{"compound": "CH3O7PrS", "space_group": "P4_3", "method": "r2SCAN+rVV10", "hydrostatic bulk modulus [GPa]": 46.0}
{"compound": "La6RuSe5", "space_group": "C2/m", "method": "r2SCAN+rVV10", "hydrostatic bulk modulus [GPa]": 54.2}
{"compound": "LiNdTi2O6", "space_group": "Pmc21", "method": "r2SCAN", "hydrostatic bulk modulus [GPa]": 138}
{"compound": "Hf4NiGa", "space_group": "P4/mcc", "method": "r2SCAN", "hydrostatic bulk modulus [GPa]": 130}
{"compound": "arsenic triiodide (AsI3)", "space_group": "R-3", "method": "r2SCAN+rVV10", "hydrostatic bulk modulus [GPa]": 8.6}
{"compound": "Zr2MnB2", "space_group": "P4/mbm", "method": "r2SCAN", "hydrostatic bulk modulus [GPa]": 90.3}
{"compound": "Dy(OH)2Cl", "space_group": "P2_1/m", "method": "r2SCAN+rVV10", "hydrostatic bulk modulus [GPa]": 45.6}
{"compound": "orthorhombic CaCl2", "space_group": "Pnnm", "method": "r2SCAN+rVV10", "hydrostatic bulk modulus [GPa]": 28.4}
{"compound": "ZnBeSe2", "space_group": "I-42d", "method": "r2SCAN", "hydrostatic bulk modulus [GPa]": 72.2}
{"compound": "CaMg2Ti2O7", "space_group": "Cmc2_1", "method": "r2SCAN", "hydrostatic bulk modulus [GPa]": 170}
{"compound": "Sr2IrPd3As4", "space_group": "P-4m2", "method": "r2SCAN", "hydrostatic bulk modulus [GPa]": 95.7}
{"compound": "HfCoB4", "space_group": "Cmmm", "method": "r2SCAN", "hydrostatic bulk modulus [GPa]": 247}
{"compound": "Sr3Ca3Ga4", "space_group": "Amm2", "method": "r2SCAN", "hydrostatic bulk modulus [GPa]": 29.9}
{"compound": "monoclinic hafnia", "method": "r2SCAN", "hydrostatic bulk modulus [GPa]": 195, "expt.": "bulk modulus = 195 GPa (X-ray diffraction under pressure)"}
{"compound": "Hf2VFe5B2", "space_group": "P4/mbm", "method": "r2SCAN", "hydrostatic bulk modulus [GPa]": 245}
{"compound": "CeIrSn", "space_group": "P-62m", "method": "r2SCAN", "hydrostatic bulk modulus [GPa]": 125}
{"compound": "TmTaO4", "space_group": "P2/c", "method": "r2SCAN", "hydrostatic bulk modulus [GPa]": 148}
{"compound": "Sr11Mg2Si10", "space_group": "C2/m", "method": "r2SCAN", "hydrostatic bulk modulus [GPa]": 43.6}
{"compound": "nickel arsenic sulfide (NiAsS)", "space_group": "Pmn2_1", "method": "r2SCAN", "hydrostatic bulk modulus [GPa]": 104}
{"compound": "Ti4PdAl5", "space_group": "P4/mmm", "method": "r2SCAN", "hydrostatic bulk modulus [GPa]": 121}
{"compound": "AgNb2S4", "space_group": "P3m1", "method": "r2SCAN+rVV10", "hydrostatic bulk modulus [GPa]": 62.4}
{"compound": "Y5Ir2In", "space_group": "I4/mcm", "method": "r2SCAN", "hydrostatic bulk modulus [GPa]": 63.9}
{"compound": "CuHg2GaTe4", "space_group": "I-42m", "method": "r2SCAN+rVV10", "hydrostatic bulk modulus [GPa]": 49.5}
{"compound": "LiHC2O2", "space_group": "P-1", "method": "r2SCAN", "hydrostatic bulk modulus [GPa]": 31.7}